{"formula": "As2 Li2 Pd1", "sg": "I41/amd, #141", "xc": "DFT-r2SCAN", "net magnetic moment [μB per atom]": 0.00}
{"formula": "GeSi3", "sg": "Fmm2", "case": "-1% uniaxial strain along [100]", "xc": "DFT-PBEsol", "calculated band gap [eV]": 0.00}
{"formula": "Mg2NF", "sg": "I41/amd", "xc": "DFT-r2SCAN", "density [g/cm³]": 3.10, "energy above competing phases [meV/atom]": 4, "cohesive energy [eV/atom]": 4.29, "observed": "density 3.07 g/cm³ (tetragonal, X-ray density, powder X-ray diffraction)"}
{"formula": "Mg2 S1 Se1", "sg": "R-3m, #166", "xc": "DFT-PBEsol", "lattice constant a [Å]": 3.758, "lattice constant c [Å]": 36.82, "density [g/cm³]": 3.533, "mean distance to the nearest neighbour [Å]": 2.648, "shortest distance between two atoms [Å]": 2.622}
{"formula": "C2 Si1 Ti1", "sg": "P3m1, #156", "xc": "DFT (LDA)", "remark": "doubtful", "hole mass (harmonic mean over directions) [m_e]": 1.816}
{"formula": "orthorhombic silicon disulfide", "sg": "Ibam, #72", "xc": "GW (G0W0@PBE)", "calculated smallest direct gap [eV]": 4.817}
{"formula": "lithium hexafluoromolybdate(IV) (Li2MoF6)", "sg": "P42/mnm, #136", "xc": "DFT-PBE", "volume [Å³ per atom]": 11.7, "observed": "volume 11.21 Å³/atom (diffraction)"}
{"formula": "Ga1 In1 S2", "case": "two-dimensional (2D) nanosheet, bilayer, parallel stacking, S over S", "xc": "r²SCAN+D3(BJ)", "binding energy of the two layers [J/m²]": 0.162}
{"formula": "Zr2Se3", "sg": "R3m", "xc": "r²SCAN+D4", "width of the clear window above the lowest plasmon [eV]": 0.11, "width of the hyperbolic range of photon energy [eV]": 0.00, "chroma C*": 2, "lightness L*": 69, "redness a*": -2, "yellowness b*": 0.00}
{"formula": "Br1 Cu1 S1", "sg": "P21/c, #14", "xc": "r²SCAN+D4", "net magnetic moment [μB per atom]": 0.00}
{"formula": "Be1 C1 N2", "sg": "Pna21, #33", "xc": "DD-r²SCANH", "calculated band gap [eV]": 7.76}
{"formula": "Pu", "sg": "I4/mmm", "xc": "DFT-PBE", "formation energy [eV per atom]": 0.11}